[HSE06 hybrid DFT] Ag2Cu2TiTe4 in I-42m, ε_biax = +1.5% in the (001) plane, all other strains zero: lowest optical-branch frequency at the BZ center (negative for an imaginary mode) = 42.19 1/cm
[HSE06 hybrid DFT] Sr3Ga3Ge2SbO14 in P321, +1.5% biaxial strain in the (0001) plane: calculated electronic band gap = 4.94 eV
[r2SCAN+rVV10] BaZn2SnCl8 in P-3: minimum zinc–chlorine bond distance d_min = 2.25 angstrom, minimum tin–chlorine bond distance d_min = 2.81 angstrom, minimum barium–chlorine bond distance d_min = 3.48 angstrom
[r2SCAN meta-GGA] Mn2NiZnN in P4/mmm: 2p-projected electron count per N site in the occupied bands = 4.4, centre of gravity of the occupied N 2p states with respect to the Fermi energy = -6.45 eV
[r2SCAN+SOC] ordered Cs1.5Na0.5Re3C3N3Se4 in Pmn21: hole-band spin splitting = 0.00 meV, spin splitting of the conduction band = 0.00 meV
[HSEsol] Ba2GdInSe5 in Cmc21: lattice constant a = 4.255 angstrom, b lattice parameter = 18.739 angstrom, c lattice constant = 13.233 angstrom; vs experimental value: a = 4.269, b = 18.79, c = 13.269 Å (153 K, diffraction, on the paper's own axes)
[r2SCAN meta-GGA] Y3GeOS in P21/m: electronic DOS at the Fermi energy = 0.28 per eV per atom
[r2SCAN meta-GGA] Li10Zn4O9 in P42/nmc: formation energy = -1.88 eV per atom